Computed values

* Mn7V8LiK16H48 [R3m, rhombohedral]: r2SCAN+rVV10 formation enthalpy -0.3 eV per atom
* Sc4AgIn [C2/m]: r²SCAN Vzz(Ag) -7.23 ×10²¹ V/m², ηQ(Ag) 0.62, Vzz(In) 6.65 ×10²¹ V/m², ηQ(In) 0.30, absolute value of the nuclear quadrupole coupling constant of indium 124 MHz, highest ν_NQR(In) 20.5 MHz
* Pd5V [Amm2, orthorhombic]: r²SCAN net magnetic moment μ 0.0 μB per atom
* NiAs-type niobium(II) sulfide: GGA-PBEsol e-ph resistivity at 300 K (I ∥ ab) 34.74 μΩ cm, phonon-limited electrical resistivity ρc at 300 K 33.29 μΩ cm, electron-phonon coupling strength λ 1.092, electronic mean free path at T = 300 K 2.472 nm
* C4H6ClLiO6 [P-1, triclinic], electrons in the conduction band: r2SCAN+SOC (remark: The electrons are so heavy that they may hop rather than move in bands, which the calculation assumes) Seebeck coefficient at 300 K and a carrier concentration of 1e+18 cm⁻³ -720 μV K⁻¹, Seebeck coefficient at 300 K and a carrier concentration of 1e+19 cm⁻³ -522 μV K⁻¹, Seebeck coefficient at 300 K and a carrier concentration of 1e+20 cm⁻³ -324 μV K⁻¹, Seebeck coefficient at 300 K and a carrier concentration of 1e+21 cm⁻³ -136 μV K⁻¹
* PtNi3Al6 [P3m1], (11-20) surface, 4.1 Å film: EAM (force field) surface formation energy 1.1 J m⁻²
* Ca2TiO4 [Pnma], interstitial Ti: HSE (remark: further charges may be stable) (3+/4+) defect level above the top of the valence band 2.16 eV, (3+/4+) defect level below the bottom of the conduction band 3.67 eV, (2+/3+) defect level above the top of the valence band 3.46 eV, (2+/3+) defect level below the bottom of the conduction band 2.37 eV, (+/2+) defect level above the top of the valence band 4.26 eV, (+/2+) defect level below the bottom of the conduction band 1.57 eV
* Pd3CaGe [Imma, orthorhombic]: GGA-PBEsol calculated VBM–CBM gap 0.0 eV
* K3OAt [Pm-3m, cubic]: r2SCAN+rVV10 shifted to the HSE06 gap 589 nm absorption coefficient due to k-conserving transitions 2.2 per μm, ideal solar cell efficiency for a 0.5 μm thick absorber with direct absorption only 21.8 %
* w-boron nitride, electrons in the conduction band: HSE06+SOC Seebeck coefficient at 900 K and a carrier concentration of 1e+18 cm⁻³ -579 μV K⁻¹, Seebeck coefficient at 900 K and a carrier concentration of 1e+19 cm⁻³ -382 μV K⁻¹, Seebeck coefficient at 900 K and a carrier concentration of 1e+20 cm⁻³ -193 μV K⁻¹
* PuCBr [C2/m, monoclinic]: r2SCAN+rVV10 net magnetic moment μ 0.0 μB per atom
* AgLi3I4 [I-42m, tetragonal]: GGA-PBEsol volume 32 A^3/atom
* alpha-elemental gadolinium: r²SCAN fractional change in magnetic moment per fractional change in volume 0.03, bulk modulus under hydrostatic loading 37.9 GPa [expt.: bulk modulus = 38.3 GPa (298 K, isothermal)]
* CoV7 [I4/mmm, tetragonal]: r²SCAN C33 275 GPa, C44 46.9 GPa, C66 99.3 GPa
* Ba3(AsO4)2 [R-3m], Gd on Ba's site, site 3a at 0 0 0: HSE (remark: 4f levels left out) (-/+) defect level above the top of the valence band 4.35 eV, (-/+) defect level below the bottom of the conduction band 1.93 eV
* W2NCl8 [P-1, triclinic]: r2SCAN+U+rVV10 bulk elastic modulus 15 GPa
* GaPdHf4 [I422, tetragonal]: r²SCAN reflectance at 450 nm 46 %, reflectance at 550 nm 55 %, reflectance at 633 nm 62 %, reflectance at 650 nm 63 %
* PtFrP [P2_1/c, monoclinic]: r2SCAN+rVV10 mean Fr Bader volume 37.6 Å³, mean Pt Bader volume 25.6 Å³, mean P Bader volume 23.2 Å³
* VSb2Se4 [C2/m, monoclinic]: r2SCAN+rVV10 C46 -1.1 GPa
* Ga2Ti4VTa [I4/mmm, tetragonal], +2% biaxial strain in the (001) plane: r²SCAN volume 16 A^3/atom
* InV2Cl6 [P-31m]: r2SCAN+U+rVV10 Re εr at 633 nm wavelength 3.2, ε2 at 633 nm 0.04
* CdPrRbSe3 [Cmcm, orthorhombic]: HSE largest local magnetic moment (spin contribution) 2.000 Bohr magnetons
* Sc6GeTe5 [C2/m, monoclinic]: r²SCAN formation enthalpy -1.3 eV per atom
* CsGaCr2O8 [P-3m1]: r²SCAN Cr–O nearest-neighbor distance 1.60 Å, Ga–O nearest-neighbor distance 1.95 Å, Cs–O nearest-neighbor distance 3.22 Å
* Sn2In3IrSc3 [P-62m, hexagonal]: r²SCAN bulk elastic modulus 82 GPa
* ordered TiGe0.125Si0.875 [P-1, triclinic], (1-11) surface, outermost layer 4 Si, subsurface 4 Ti: r²SCAN change in distance of the outermost Si atoms from the slab midplane on relaxation 0.10 Å
* ordered Ge0.5Si0.5 [P-6m2, hexagonal]: r²SCAN hole effective mass in the ab plane 0.31 m0, effective hole mass along the crystallographic c axis 0.53 m0
* cubic V4GaSe8: LAK spin magnetic moment μS on the vanadium atom 1.34 Bohr magnetons
* Cu2AgSbS4 [I-42m, tetragonal]: HSE06+SOC smallest principal electron effective mass 0.13 m0, electron effective mass along the heaviest direction 0.18 m0, electron DOS effective mass 0.15 m0, electron effective density of states (Nc) at 300 K 1.4e+18 cm^-3, effective hole mass 0.55 m0, smallest eigenvalue of the hole effective mass tensor 0.40 m0
* Au3AgRb2I8 [C2/c, monoclinic]: r2SCAN+rVV10 volume 36 A^3/atom [expt.: volume = 36.73 Å³/atom (diffraction)]
* PtPd4Fe3 [Pmma, orthorhombic]: r²SCAN net magnetization 1.16 T, spin polarization ratio at the Fermi level -38 %
* Ga2Zn2Pd2Mg [R-3m, rhombohedral]: r²SCAN volume 16 A^3/atom